DFT results

RbLiPtF₆ [P312] / r²SCANh / volume per atom: 16.4 Å³ per atom
B2 rhodium aluminide [Pm-3m], under uniaxial strain of -1% in the [110] direction / r²SCAN+D3(BJ) / volume per atom: 13.0 Å³ per atom
Al₂ScPd₃ [P4/mmm] / WC / volume per atom: 15.2 Å³ per atom
IrSiTe [Pbca] / r²SCAN+rVV10 / volume per atom: 19.0 Å³ per atom
CaBi₂O₄ [C2/m] / HSE06 hybrid DFT / volume per atom: 18.5 Å³ per atom
FrBiMnCl₆ [P312] / r²SCAN+U+rVV10 / volume per atom: 35.2 Å³ per atom
Au₄Mg₃ [Immm] / DFT (PBEsol) / volume per atom: 17.3 Å³ per atom
KMnSbI₆ [P312] / r²SCAN+U+rVV10 / volume per atom: 41.5 Å³ per atom
CoPt4Zn5 [P4/m] / r2SCAN meta-GGA / volume per atom: 13.8 Å³ per atom
C₈H₂₁NO₄S [P-1] / rVV10 / volume per atom: 8.0 Å³ per atom [lab value: volume = 8.43 Å³/atom (295 K, diffraction)]
ZrZnGa2 [P4/mmm], at 1.5 GPa / HSE12s+SOC / volume per atom: 16.5 Å³ per atom
Cd₀.₈₈₆Mg₀.₁₁₄Se [F-43m], random alloy / r²SCAN+rVV10 / volume per atom: 28.1 Å³ per atom
KWO₃F [P-6] / r2SCAN meta-GGA / volume per atom: 16.0 Å³ per atom
Na₂CaCeTe₄ [P2/m] / r²SCAN+rVV10 / volume per atom: 32.0 Å³ per atom
Cu₂SiS₃ [Imm2] / HSE06 hybrid DFT / volume per atom: 17.8 Å³ per atom
C₂₈H₁₂F₄N₄O₂S₂ [P-1], at 2 GPa / HSE06+D3 / volume per atom: 10.1 Å³ per atom [lab value: C28H12F4N4O2S2 (P-1) at ambient pressure: volume = 11.58 Å³/atom (298 K, diffraction)]